CsLu7S11 (cesium lutetium sulfide) (space group Cmce), r2SCAN+rVV10 optimized structure | LAK | theoretical direct gap Eg^dir: 2.56 eV
Ag6SiO4(SeO4) (space group I41/amd) | HSE06 | theoretical direct gap Eg^dir: 0.81 eV | theoretical band gap with SOC: 0.81 eV
Ni2InSbO6 (space group R3) | r²SCAN | theoretical direct gap Eg^dir: 1.43 eV
Zn3PI3 (space group Pm) | HSE06 | theoretical direct gap Eg^dir: 3.07 eV | theoretical band gap with SOC: 2.88 eV | theoretical minimum direct band gap with spin-orbit coupling: 2.88 eV
Cs2RbPuO5 (space group Immm) | HSE06 | theoretical direct gap Eg^dir: 3.12 eV
CaCuHg2F8 (space group P-1) | HSE06 | theoretical direct gap Eg^dir: 4.20 eV | theoretical band gap with SOC: 4.01 eV
zinc-blende GaN (space group F-43m) | HSE06+D3 | theoretical direct gap Eg^dir: 3.17 eV | crystal density: 6.25 g cm⁻³ | energy relative to competing phases: 10 meV/atom [experimental value: band gap = 3.3 eV (zincblende, extrapolated to 0 K), density = 6.095 g/cm³ (zincblende)]
TeO3 (space group C2/m) | HSE06 | theoretical direct gap Eg^dir: 4.13 eV | theoretical band gap with SOC: 3.94 eV | theoretical minimum direct band gap with spin-orbit coupling: 4.14 eV [experimental value: TeO3 (R-3c): band gap = 3.1 eV (reanalysis of a published diffuse reflectance spectrum)]
NaLi3Pa2Te6 (sodium lithium protactinium telluride) (space group C2/m) | HSE06 | theoretical direct gap Eg^dir: 1.47 eV
Ba3Ca2Si2N6 (space group C2/c) | HSE06 | theoretical direct gap Eg^dir: 2.77 eV | theoretical band gap with SOC: 2.64 eV
W3MoSe2S6 (space group P-6m2) | HSE06 | theoretical direct gap Eg^dir: 1.06 eV | theoretical band gap with SOC: 0.77 eV | theoretical minimum direct band gap with spin-orbit coupling: 0.77 eV
PbInTeI (space group R3m) | HSE06 | theoretical direct gap Eg^dir: 0.80 eV | theoretical band gap with SOC: 0.26 eV
Ba2SnAs2 (barium tin arsenide) (space group P21/c) | r2SCAN+rVV10 | theoretical direct gap Eg^dir: 0.65 eV | theoretical band gap with SOC: 0.61 eV
Ag2Cu2Cl7 (silver copper chloride) (space group C2/m) | HSE06 | theoretical direct gap Eg^dir: 0.47 eV
ordered Mg0.75Zn0.25O (space group P-6m2) | HSE06 | theoretical direct gap Eg^dir: 4.52 eV
C6H8CoO4 (space group P2/c) | HSE06 | theoretical direct gap Eg^dir: 5.22 eV
Eu4OCl6 (space group P63mc) | HSE06 | theoretical direct gap Eg^dir: 3.30 eV
C5H5CoN7O2 (space group P21/c) | HSE06 | theoretical direct gap Eg^dir: 3.37 eV
MnCrWO6 (manganese chromium tungsten oxide) (space group P-1) | HSE06 | theoretical direct gap Eg^dir: 2.37 eV | theoretical band gap with SOC: 2.21 eV
Li2S·5H2O (space group Cmcm) | HSE06 | theoretical direct gap Eg^dir: 5.38 eV | theoretical band gap with SOC: 5.36 eV
CuScSe2 (copper scandium selenide) (space group C2/m) | GW (G0W0@r2SCAN) | theoretical direct gap Eg^dir: 1.64 eV | Z(VBM): 0.73 | quasi-particle pole strength at the conduction band bottom: 0.72 | theoretical band gap with SOC: 1.50 eV | theoretical minimum direct band gap with spin-orbit coupling: 1.58 eV
C9H9BrN2O4 (space group P-1) | r2SCAN+rVV10 | theoretical direct gap Eg^dir: 2.53 eV
LiNbO3-type PbZnO3 | HSE06 | theoretical direct gap Eg^dir: 1.17 eV | theoretical band gap with SOC: 1.18 eV | theoretical minimum direct band gap with spin-orbit coupling: 1.18 eV
BiInS3 (space group Pnma) | HSE06 | theoretical direct gap Eg^dir: 2.41 eV | theoretical band gap with SOC: 1.82 eV | theoretical minimum direct band gap with spin-orbit coupling: 2.02 eV [experimental value: BiInS3 (Pnma): band gap = 1.3 eV (film, 500 nm, optical absorption)]
ScAl2CON (space group P3m1) | HSE06 | theoretical direct gap Eg^dir: 3.69 eV
Li2SrPbCl6 (lithium strontium lead chloride) (space group R3) | HSE06 | theoretical direct gap Eg^dir: 4.89 eV | theoretical band gap with SOC: 4.39 eV | theoretical minimum direct band gap with spin-orbit coupling: 4.39 eV
beryllium nitride (space group R3m) | HSE06 | theoretical direct gap Eg^dir: 5.13 eV [experimental value: Be3N2 (Ia-3): band gap = 3.8 eV (film, ellipsometry)]
brannerite-type manganese metavanadate (space group C2/m) | r2SCAN+U | theoretical direct gap Eg^dir: 1.44 eV [experimental value: smallest direct gap = 1.44 eV (powder, diffuse reflectance)]
CsCeZn2Br8 (cesium cerium zinc bromide) (space group R-3) | HSE06 | theoretical direct gap Eg^dir: 4.22 eV
RbK2InCl6 (rubidium potassium indium chloride) (space group R3) | r2SCAN+rVV10 | theoretical direct gap Eg^dir: 4.57 eV
Li4Zr3S8 (lithium zirconium sulfide) (space group R-3m) | HSE06 | theoretical direct gap Eg^dir: 1.92 eV | theoretical band gap with SOC: 1.88 eV
ScSbS3 (space group P21/m) | HSE06 | theoretical direct gap Eg^dir: 1.71 eV